With r²SCAN, we obtain for Sc3V3Ru10B4 (space group Amm2) an avg. Bader charge (Sc) of 1.58 e, an avg. Bader charge (V) of 1.14 e, an avg. Bader charge (Ru) of -0.69 e and an avg. Bader charge (B) of -0.31 e.
With r2SCAN+U, we obtain for La3NiAl2O9 (space group P-3m1) an unscreened Drude ħω_p of 1.12 eV, a minimum Drude plasma frequency over polarization directions of 0.42 eV, a lowest plasmon energy ħω_pl of 0.84 eV, a width of the transparency window above the plasmon of 0.17 eV, an opaque-surface solar absorptance α_sol of 82 % and a fraction of daylight transmitted by a 10-nm-thick film of 90 %.
Calculations on CuZn on a β-Ga2O3(010) substrate with r2SCAN with HSE06 band edges (remark: this method failed its lab check) yield an electron injection barrier of 1.03 eV and a hole injection barrier of 3.16 eV.
With GW (G₀W₀@r2SCAN), we obtain for SrPtO3 (space group Cmcm) a theoretical smallest direct gap of 2.80 eV, a quasiparticle residue at the top of the valence band of 0.74, a quasiparticle renormalization factor Z at the CBM of 0.76, a theoretical fundamental gap including spin–orbit effects of 2.82 eV and a theoretical E_g^dir (with SOC) of 2.84 eV.
With r²SCAN, we obtain for Li2C2 (space group Immm) a static ε_r of 6.1.
With r²SCAN, we obtain for Cu2ZnGeTeS3 (space group Cm) an average electronic contribution to the dielectric constant of 9.70.
Calculations on KCaBe2(BO3)2F (space group P-31c) with r²SCAN yield an elastic stiffness constant C11 of 258 GPa, an elastic stiffness constant C12 of 86.3 GPa, an elastic stiffness constant C13 of 56.1 GPa, an elastic stiffness constant C33 of 138 GPa, an elastic stiffness constant C44 of 33.8 GPa and an elastic stiffness constant C15 of -2.2 GPa.
With r²SCAN, we obtain for YZnIn6 (space group P4/mmm) a number of 5p electrons per indium atom in filled states of 2.0 and a centre of gravity of the occupied In 5p states with respect to the Fermi energy of -3.29 eV.
With r2SCAN+SOC, we obtain for LaAs2P3 (space group P21/m) (remark: The undoped crystal's own electrons and holes change the coefficient by 10 μV/K or more up to 10²⁰ per cm³ at 300 K, up to 10²⁰ at 600 K and up to 10²⁰ at 900 K, and the second set's often at heavier doping and lower temperature too. Those values, of which some even have their sign reversed, hang on the overlap, and on giving electrons and holes the same relaxation time. r2SCAN can close a real gap. HSE06 gives these bands a gap of 0.09 eV) a σ/τ (undoped, best-conducting axis, 300 K) of 6.2 ×10¹⁸ per Ω m s, a σ/τ (undoped, best-conducting axis, 600 K) of 12 ×10¹⁸ per Ω m s, a σ/τ (undoped, best-conducting axis, 900 K) of 19 ×10¹⁸ per Ω m s, a σ_2/τ (undoped, 300 K) of 6.0 ×10¹⁸ per Ω m s, a σ_2/τ (undoped, 600 K) of 11 ×10¹⁸ per Ω m s and a σ_2/τ (undoped, 900 K) of 17 ×10¹⁸ per Ω m s.
Calculations on a substitutional Ni impurity at the Si site in orthorhombic Ba2SiO4 with r2SCAN with HSE06 band edges yield a (2+/+) thermodynamic transition level below the conduction band edge of 6.13 eV, a (+/0) thermodynamic transition level above the valence band edge of 1.20 eV, a (+/0) thermodynamic transition level below the conduction band edge of 5.22 eV, a (0/−) thermodynamic transition level above the valence band edge of 2.19 eV and a (0/−) thermodynamic transition level below the conduction band edge of 4.23 eV.
Calculations on Sr5Mg4Zn (space group P4/mmm) with r²SCAN yield a shear modulus μ of 13.6 GPa, a Young's modulus (Y) of 33.7 GPa, a Poisson's ratio ν of 0.24, a density of 2.83 g/cm^3, an incompressibility K of 21.7 GPa and an elastic anisotropy index Aᵁ of 1.5.
Calculations on a cubic quadruple perovskite LaMn7O12(100) slab (outermost layer half a plane of O, subsurface 2 O and 4 Mn) with r²SCAN yield a workfunction of 4.76 eV.
Calculations on FeS2O6 (space group P-1) with r2SCAN+U yield a net spin moment of 0.00 Bohr magnetons per atom.
With GGA-PBEsol, we obtain for Pb2SnSSe2 (space group P-3m1) (+1% biaxial strain in the (10-10) plane) (remark: without LO-TO splitting) a highest phonon wavenumber at q = 0 (without LO–TO splitting) of 201 1/cm.
With r2SCAN+D3(BJ), we obtain for the (100) surface of Zn7Al (space group I4/mmm) (7.7 Å film) a workfunction of 4.52 eV.
With Stillinger-Weber (force field), we obtain for ZnCd5S4Te2 (space group P1) a V/N of 26.7 Å³/atom.
Calculations on AuSbF6 (space group Fm-3m) with r2SCAN shifted to the HSE06 gap yield a static refractive index n(0) of 1.52, a clamped-ion dielectric permittivity ε(∞) of 2.30, a refractive index at 589 nm of 1.61, a photon energy at which the direct absorption coefficient reaches 1 μm⁻¹ of 2.29 eV, a theoretical absorption onset relative to the band gap of 0.22 eV and a photon energy at which the direct absorption coefficient reaches 10 μm⁻¹ of 4.79 eV.
With GAM, we obtain for Hf4W (space group I4/m) a near-Fermi-level density of states (DOS, window half-width ≈ 0.2 eV) of 1.451 states/eV per atom.
With r²SCAN, we obtain for Sc5TiAl4 (space group P4/mmm) a slope of ln(magnetic moment) vs. ln(volume) of 1.04 and an incompressibility K of 80.0 GPa.
Calculations on P63/mmc YSF(0001) on P-3m1 BaMg2As2(0001) with r2SCAN+rVV10 yield a W_sep of 1.01 J/m², a shortest interfacial contact distance of 1.92 angstrom and a potential step due to the interface dipole of 1.37 eV.
With r2SCAN+rVV10, we obtain for Ga2Se2S (space group Imm2) a hydrostatic pressure coefficient of the energy gap of 58.4 meV/GPa, a theoretical change in band gap per unit volumetric strain of -2.16 eV, a theoretical change in the smallest direct energy gap per unit volumetric strain of -1.79 eV and an incompressibility K of 37.0 GPa.
Calculations on alpha-CaSiN2 (structure relaxed at the r²SCAN level) with TASK yield a theoretical smallest direct gap of 4.93 eV. Experimentally, it has an optical gap of 4.5 eV (at an unstated temperature, by diffuse reflectance).
Calculations on C16H20Mo6N6O22Zn (space group P-1) with r2SCAN+rVV10 yield a B/G of 2.04, a longitudinal sound velocity of 4.35 km s⁻¹, a shear wave velocity of 2.37 km s⁻¹, a Debye sound velocity v_D of 2.65 km s⁻¹, a Θ_D of 362 K and a minimum lattice thermal conductivity of 1.1 W m⁻¹ K⁻¹.
Calculations on Rb3NaTh2S6 (space group C2/m) with r2SCAN+rVV10 yield a conduction-band effective mass of 0.93 m₀.